First-principles data

| crystal | space group | case | method | volume [Å³ per atom] | expt. |
|---|---|---|---|---|---|
| β-Nb2N | P-31m | - | DFT-PBEsol | 13.2 | - |
| Co2Fe0.75Ta0.25Ga | Fm-3m | random solid solution | DFT-r2SCAN | 11.8 | - |
| C12H12S4 | P21/c | at 1 GPa | r2SCAN+D3(BJ) | 9.4 | C12H12S4 (P21/c) at ambient pressure: volume 10.66 Å³/atom (296 K, diffraction) |
| Cs3Cu6Ti2ReTe4Se8 | P1 | - | r2SCANh | 31.9 | - |
| La4IrS3 | I4/mmm | - | r2SCAN+rVV10 | 26.0 | - |
| TaMo3 | Fm-3m | - | DFT-PBEsol | 15.8 | - |
| Cs3Ce2ThS6 | C2/m | - | r2SCAN+rVV10 | 31.0 | - |
| RbLiZnF6 | P312 | - | LDA+U | 13.6 | - |
| Mg3Hf2TiIr3Al3 | Imm2 | -0.75% biaxial strain parallel to (001) | DFT-PBEsol | 15.6 | - |
| V3MoAl | P-1 | - | DFT-r2SCAN | 14.1 | - |
| Mo2Pd9Cu | P4/mmm | - | DFT-r2SCAN | 14.7 | - |
| DyCuGe | P63mc | - | r2SCAN+rVV10 | 18.4 | - |
| ZrTiIr | Pnma | - | DFT-r2SCAN | 18.4 | - |
| CoGe | Pnma | - | DFT-r2SCAN | 13.1 | - |
| AgMn3Cl8 | C2/m | - | r2SCAN+U+rVV10 | 22.9 | - |
| LiCaCl3 | R3c | - | SevenNet-0 (machine-learned potential) | 24.1 | - |